First-principles data

Within r²SCAN+D3(BJ)-ATM, a 2D slab of Br6Ca2Hg (C2/m) (3 layers) is found to have an energy of cleavage of 0.2 J m-2.
Within GGA-PBEsol, Al2FeMn (Fm-3m) is found to have an average volume per atom of 12 A^3/atom.
In experiments on Sb2Se3 (Pnma), the highest zone-centre phonon is 213 cm⁻¹ (at 300 K, by Raman spectroscopy, on a single crystal). Within HSE06+D3, orthorhombic Sb2Se3 (-3% biaxial strain in the (010) plane, other dimensions held) (remark: without LO-TO splitting) is found to have a maximum zone-center phonon frequency (no LO-TO splitting) of 238 1/cm.
C28H28CdCl2N8 (P-1) was studied in r²SCAN+SOC, where its magnitude of the valence-band spin splitting equals 0.00 meV, its spin-splitting parameter α of the valence band equals 0.00 eV Å, its conduction-band spin splitting equals 0.00 meV and its conduction-band spin-splitting coefficient α equals 0.00 eV Å.
AlGd3S7Zn (P63) (at 600 K) was studied in r²SCAN, where its median mean free path Λ of thermal energy carriers equals 12 nm, its median group speed of heat-conducting phonon modes equals 2.0 km s⁻¹ and its median lifetime of heat-carrying phonons equals 5.1 ps.
Ba on Rb's site in RbLiHfS3 (Cmcm) (in the growth that favours it most) was studied in r²SCAN with HSE06 band edges (remark: further charges may be stable), where its formation energy with the Fermi level at midgap equals -0.72 eV.
Within r²SCAN, Ag3In9Sr (C2/m) is found to have a 4d-projected electron count per Ag site in the occupied bands of 9.8, an occupied Ag 4d band center relative to the Fermi level of -5.35 eV, a 5s-projected electron count per In site in the occupied bands of 1.3, an occupied In 5s band center relative to the Fermi level of -5.17 eV, a 5p-projected electron count per In site in the occupied bands of 2.1 and an occupied In 5p band center relative to the Fermi level of -3.46 eV.
Within r²SCAN+U+rVV10, I2MoO (C2/m) is found to have a modulus of the Mo atomic spin moment with SO coupling of 1.13 Bohr magnetons and a modulus of the O atomic spin moment with SO coupling of 0.20 Bohr magnetons.
CoNiIr2 (C2/m) was studied in r²SCAN, where its magnetic moment equals 0.9 Bohr magnetons per atom.
Al3Au2Ba (C2/m) was studied in r²SCAN, where its Im ε_inter at ħω = 3 eV equals 13 and its Im ε_inter at ħω = 5 eV equals 4.0.
As3La2Rh4Zr (P-4m2) was studied in r²SCAN, where its R at λ = 450 nm equals 47 %, its R at λ = 550 nm equals 45 %, its R at λ = 633 nm equals 48 % and its R at λ = 650 nm equals 48 %.
Co5Fe2Ir (I4/mmm) was studied in r²SCAN, where its electric field gradient Vzz at Fe equals 1.08 ×10²¹ V/m² and its ηQ(Fe) equals 0.00.
DyNiSb (F-43m) was studied in HSE, where its intrinsic Seebeck coefficient at 300 K equals 233 μV K⁻¹, its intrinsic Seebeck coefficient at 600 K equals 100 μV K⁻¹ and its intrinsic Seebeck coefficient at 900 K equals 54 μV K⁻¹.
Co8TaY3 (R3m) was studied in PBEsol+DMFT, where its largest screened d-shell local moment in the paramagnetic phase equals 0.319 Bohr magnetons, its instantaneous d-shell moment (maximum over sites) equals 1.492 Bohr magnetons and its quasiparticle mass enhancement 1/Z equals 1.504.
In the lab, Bi2Te3 (tetradymite, R-3m) shows an electron mass of 0.58 m_e (density-of-states). Bi2Te3 (R3m) was studied in HSE06+SOC, where its me* equals 0.25 m0.
La2P2Pd5 (P4/mmm) was studied in r²SCAN, where its Im ε_inter at ħω = 0.5 eV equals 59, its Im ε_inter at ħω = 0.75 eV equals 47, its Im ε_inter at ħω = 1 eV equals 27, its Im ε_inter at ħω = 1.25 eV equals 24, its Im ε_inter at ħω = 1.5 eV equals 20 and its Im ε_inter at ħω = 2 eV equals 23.
Pd12Sc3Sn (P4/mmm) was studied in r²SCAN, where its mean imaginary dielectric constant ε₂ due to interband transitions at wavelengths of 800 to 2500 nm equals 26.
Within r²SCAN, GaLa3N (I4/mcm) (no spin) is found to have a mass per unit volume of 6.40 g/cc, an atomization energy per atom of 4.84 eV/atom and a DOS at the Fermi level of 0.464 per eV per atom.
Within r²SCAN, RuV2Zr2 (I4/mmm) is found to have an abs(CQ) for V of 3.27 MHz, a frequency of the uppermost V NQR line of 0.699 MHz, an electric field gradient Vzz at Ru of -3.07 ×10²¹ V/m², a ηQ(Ru) of 0.08, an abs(CQ) for Ru of 34.1 MHz and a frequency of the uppermost Ru NQR line of 10.2 MHz.
Within r²SCAN, BaAg2Sn2 (I4/mmm) is found to have a width of the hyperbolic frequency range of 0.00 eV and a mean imaginary dielectric constant ε₂ due to interband transitions at wavelengths of 800 to 2500 nm of 23.
Cs2GePb (P-42c) (temperature: 300) was studied in Boltzmann equation in r²SCAN, where its r²SCAN-calculated mean κph at 300 K equals 0.19 W m-1 K-1, its κ_lat along the lowest-conductivity axis (T = 300 K, BTE, r²SCAN) equals 0.19 W m-1 K-1, its r2SCAN Boltzmann-transport lattice thermal conductivity anisotropy (highest/lowest direction) at 300 K equals 1.12, its mean relative phonon linewidth at 300 K (BTE, r2SCAN) equals 6.10 % and its fraction of the phonon thermal conductivity carried by interband tunneling at 300 K (r2SCAN BTE) equals 49.00 %.
Rb2Li2GeO4 (P-1) was studied in r²SCAN, where its 4p-projected electron count per Rb site in the occupied bands equals 6.0, its Rb 4p-band center vs. VBM (occupied states) equals -9.55 eV, its 4s-projected electron count per Ge site in the occupied bands equals 0.6, its Ge 4s-band center vs. VBM (occupied states) equals -5.85 eV, its 4p-projected electron count per Ge site in the occupied bands equals 1.0 and its Ge 4p-band center vs. VBM (occupied states) equals -3.03 eV.
Au5Ta (Cmmm) was studied in GGA-PBEsol, where its frequency of the lowest Γ-point optical mode (negative values denote imaginary frequencies) equals 57.18 1/cm.
Within r²SCAN+U, MnO8Se2Sr (R-3) is found to have a ∂Eg/∂p of -21.3 meV/GPa, a calculated change in band gap per unit volumetric strain of 1.20 eV, a calculated volume deformation potential of the minimum direct band gap of 1.06 eV, a d ln M/d ln V of 0.00 and a bulk modulus (K) of 56.2 GPa.